AlInP$_2$ in P-4m2, no. 115, aluminum vacancy / r2SCAN with HSE06 band edges / no. of unpaired e⁻ (charge +3) 0.00 / no. of unpaired e⁻ (charge +1) 0.00 / no. of unpaired e⁻ (charge -2) 1 / no. of unpaired e⁻ (charge -3) 0.00
Ba2AuZnGe2 in P-6m2 / r²SCAN / n(Ba 5p) per atom summed over filled states 6.0 / normalized first moment of the occupied Ba 5p projected density of states about E$_F$ -13.49 eV / n(Au 5d) per atom summed over filled states 9.7 / normalized first moment of the occupied Au 5d projected density of states about E$_F$ -4.64 eV / n(Zn 3d) per atom summed over filled states 10 / normalized first moment of the occupied Zn 3d projected density of states about E$_F$ -7.15 eV
zirconium disulfide in R-3m, no. 166, +3% biaxial strain parallel to (0001) / GW (G0W0@r2SCAN) / calculated E$_g$ (direct) 2.446 eV
GeAsS in Pnna, no. 52, nitrogen replacing sulfur / r2SCAN+rVV10 with HSE06 band edges / no. of unpaired e⁻ (charge 0) 1 / no. of unpaired e⁻ (charge -1) 0.00
NpHgSr$_2$O$_6$ in C2/m, no. 12 / r²SCAN / electron density-of-states effective mass 3.1 m0 / conduction-band effective DOS at 300 K 1.3e+20 per cm³ / splitting between the lowest CB and the next like-spin CB 0.29 eV / m$_h$* 3.1 m0 / hole DOS effective mass 5.2 m0 / N$_v$ at 300 K 3e+20 per cm³
Cr2.25Fe0.75C in Pnma, random alloy / r²SCAN / formation energy per atom 0.15 eV atom⁻¹
TaCuS$_3$ in Pnma, no. 62, T = 300 K / r²SCAN / median mean free path (MFP) of heat-conducting phonons 98 nm / median phonon group velocity (heat-carrying modes) 2.2 km s⁻¹ / τ$_{median}$ of heat-conducting phonons 43 ps
BiTlSiS$_4$ in P2$_1$/c, no. 14 / r2SCAN+rVV10 / V$_{zz}$(Si) 1.38 ×10²¹ V/m² / Si-site field-gradient asymmetry parameter 0.62
CrON in C2/m, no. 12 / r2SCAN shifted to the HSE06 gap / calculated offset of the absorption onset above the band gap 0.01 eV / limiting efficiency of a 0.5-micrometre-thick solar cell based on the direct absorption spectrum 33.0 %
TiP-type zirconium monoarsenide / PET-OMAD-S (machine-learned potential) / V/N 19.9 Å³/atom [expt.: volume 20.16 Å³/atom (diffraction)]
Li4V2F9 in P-3c1 / r2SCAN+U / absolute difference between majority- and minority-spin VBM energies 4.06 eV / E$_{CBM}$(opposite spin) − E$_{CBM}$ 1.87 eV
Sn$_3$Ir$_2$NiSc$_3$ in P-62m, no. 189 / r²SCAN (remark: metallic, and in good metals electrons carry most of the heat) / Pugh's ductility index (B/G) 1.90 / longitudinal wave velocity 4.93 km s⁻¹ / transverse elastic wave velocity v$_t$ 2.74 km s⁻¹ / average elastic wave velocity v$_m$ 3.05 km s⁻¹ / Debye temperature 346 K / minimum lattice contribution to the thermal conductivity 0.84 W m⁻¹ K⁻¹
Ca2Mn2As2N in I4/mmm / r²SCAN / net magnetization 0.00 μ_B/atom
C$_9$H$_{24}$Ga$_2$N$_2$ in P2/c, no. 13 / r2SCAN+rVV10 / electron effective mass 0.72 m0
Al$_{10}$ZnO$_{16}$ in R3m, no. 160, hole-type charge carriers / r2SCAN with spin–orbit coupling (remark: The holes are so heavy that they may hop rather than move in bands, which the calculation assumes) / thermoelectric power (TEP) at 900 K with doping of 1e+18 per cubic centimetre 855 μV/K / thermoelectric power (TEP) at 900 K with doping of 1e+19 per cubic centimetre 656 μV/K / thermoelectric power (TEP) at 900 K with doping of 1e+20 per cubic centimetre 458 μV/K / thermoelectric power (TEP) at 900 K with doping of 1e+21 per cubic centimetre 262 μV/K
R3m NiS(11-20) on C2 Ni5Ge3(001) / r2SCAN+rVV10 / work of separation 2.15 J m⁻² / closest atomic contact across the interface 2.17 Å / V$_{CPD}$ 0.935 eV
GeAsSeS glass (atomic ratio Ge:As:Se:S = 27:23:44:6) / r2SCAN+rVV10 (remark: a learned potential made the glass; this method failed its lab check; its conductivities tend to be low) / thermal conductivity at 300 K from Allen-Feldman theory 0.157 W m⁻¹ K⁻¹ / thermal diffusivity coefficient at 300 K 0.115 mm²/s
Ag$_3$Rb$_3$P$_2$ in R-3m, no. 166 / HSE / calculated band gap 2.00 eV
Ag$_3$GeF$_6$ in Pnnm, no. 58 / r²SCAN / distance between the nearest germanium and fluorine atoms 1.79 Å / distance between the nearest silver and fluorine atoms 2.43 Å
CuAgAu in Imm2, no. 44 / HSE / calculated band gap 0.00 eV
Zr$_6$CoCl$_{15}$ in Im-3m, no. 229, T = 300 K / r²SCAN / κ$_L$ (isotopically pure) 1.7 W m⁻¹ K⁻¹ / volumetric heat capacity at constant volume 1.56 MJ/(m³ K) / mode-heat-capacity-weighted average anharmonic linewidth as a percentage of frequency 2.2 / force from third-order IFCs as % of that from second-order IFCs at classical thermal displacements 18
HfCs$_2$Te$_3$ in Cmcm, no. 63 / r2SCAN+rVV10 / electron density-of-states effective mass 1.8 m0 / conduction-band effective DOS at 300 K 6.1e+19 per cm³ / CB1–CB2 separation 0.73 eV / m$_h$* 0.38 m0 / hole DOS effective mass 1.7 m0 / N$_v$ at 300 K 5.5e+19 per cm³
V$_3$Li$_2$O$_5$ in P4$_2$/m, no. 84 / r2SCAN+U / volumetric mass density 4.50 g cm⁻³ / E$_{compound}$ − E$_{competing}$ phases 43 meV atom⁻¹
Ru$_3$MgLa$_2$Sr$_2$O$_{12}$ in P1, no. 1 / r²SCAN / average QTAIM atomic volume of Sr 15.2 Å^3 / average QTAIM atomic volume of La 17.6 Å^3 / average QTAIM atomic volume of Mg 4.4 Å^3 / average QTAIM atomic volume of Ru 10.5 Å^3 / average QTAIM atomic volume of O 12.0 Å^3
In$_2$MgSr$_2$ in C2/m, no. 12 / r²SCAN / second-order elastic constant C$_{44}$ 22.9 GPa / second-order elastic constant C$_{55}$ 13.9 GPa / second-order elastic constant C$_{66}$ 23.2 GPa / second-order elastic constant C$_{15}$ -1.2 GPa / second-order elastic constant C$_{25}$ -0.9 GPa / second-order elastic constant C$_{35}$ 1.3 GPa
PaGaTlCl$_6$ in P-31c, no. 163 / r2SCAN+rVV10 / average Tl Bader charge 0.80 e / average Ga Bader charge 0.77 e / average Pa Bader charge 2.48 e / average Cl Bader charge -0.68 e
RhRu$_2$La$_6$ in C2/m, no. 12 / r²SCAN / Drude plasma frequency 3.09 eV / square root of the mean-square Fermi velocity 4.07 ×10⁵ m/s / ρ$_{0λ}$ product 22.2 ×10⁻¹⁶ Ω m² / smallest intraband plasma frequency 2.64 eV / largest intraband plasma frequency 3.30 eV / figure of merit ρλ along the optimal transport axis 19.7 ×10⁻¹⁶ Ω m²
Sc$_4$GeTe$_3$ in R-3m, no. 166 / r2SCAN+rVV10 / bulk modulus B$_0$ 71 GPa
AgPt$_4$Sr$_2$Sb$_3$ in P-4m2, no. 115, ε_[001] = -3%, uniaxial / OFR2 / strain energy E$_s$ 3.518 meV atom⁻¹ / uniaxial normal stress (compression negative) -1.862 GPa
half-Heusler IrHfSb(110) slab / the study of adsorption in HSE06 (starting from r2SCAN's structures) / E$_{ads}$(O) from HSE06 -0.99 eV / E$_{ads}$(C) from HSE06 3.48 eV / carbon adsorption energy minus oxygen adsorption energy with the HSE06 hybrid functional 4.475 eV
ScY$_2$Na$_3$S$_6$ in C2/m, no. 12 / r²SCAN / ΔE(VB1–VB2) 0.00 eV
Zr4CBi2N in P-3m1 / r²SCAN / abs. cross section per particle volume (small sphere in water, 400–700 nm) 16 μm²/μm³ / abs. cross section per particle volume (small sphere in water, 700–1350 nm) 5.3 μm²/μm³